Computed values

formula & space group & case & functional & result & observed \\
\hline
NbSe$_{2}$Cl$_{2}$ & C2/m, no. 12 & - & DFT (PBE) & density ρ 3.64 g/cc; ΔE vs. competing phases 15 meV per atom; cohesive energy (E$_{coh}$) 3.99 eV/atom & - \\
Sr$_{2}$Pd$_{9}$Al$_{8}$ & R-3m, no. 166 & - & DFT (PBE) & density ρ 6.79 g/cc; ΔE vs. competing phases 95 meV per atom; cohesive energy (E$_{coh}$) 4.12 eV/atom; total density of states (TDOS) at E$_{F}$ 0.40 per eV per atom & - \\
CSi7 & R3m & - & DFT (PBEsol) & density ρ 2.468 g/cc; average distance from each atom to its closest neighbor 2.180 Å; cell parameter a 3.656 Å; unit-cell edge length c 36.38 Å; mean C-site bond distance (CN = 4) 2.112 Å & - \\
La10Te9 & R-3m & - & r²SCAN+rVV10 & density ρ 6.41 g/cc; cohesive energy (E$_{coh}$) 5.12 eV/atom & - \\
Li5ON & P3m1 & - & DFT (r2SCAN) & density ρ 1.79 g/cc; ΔE vs. competing phases 91 meV per atom; cohesive energy (E$_{coh}$) 3.23 eV/atom & - \\
marcasite-type osmium diphosphide & - & - & DFT (PBEsol) & density ρ 9.563 g/cc; average distance from each atom to its closest neighbor 2.275 Å; cell parameter a 5.099 Å; unit-cell parameter b 5.895 Å; unit-cell edge length c 2.913 Å; mean Os-site bond distance (CN = 6) 2.367 Å & density 9.531 g/cm³ (loellingite, 298 K), a = 5.101, b = 5.902, c = 2.918 Å (on the paper's own axes) \\
Mg$_{3}$ZnO$_{4}$ & Pm-3m, no. 221 & under biaxial strain of -3% in the (001) plane & DFT (PBEsol) & density ρ 4.604 g/cc; average distance from each atom to its closest neighbor 2.051 Å; minimum distance from O to its nearest neighbors 2.051 Å; longest O–neighbour distance in the first coordination sphere 2.167 Å; strain perpendicular to the (001) plane 2.478 % & - \\
Ba$_{2}$AcAu$_{3}$Si$_{3}$ & Amm2, no. 38 & - & r²SCAN+rVV10 & density ρ 8.31 g/cc; ΔE vs. competing phases 51 meV per atom; cohesive energy (E$_{coh}$) 4.51 eV/atom; total density of states (TDOS) at E$_{F}$ 0.55 per eV per atom & - \\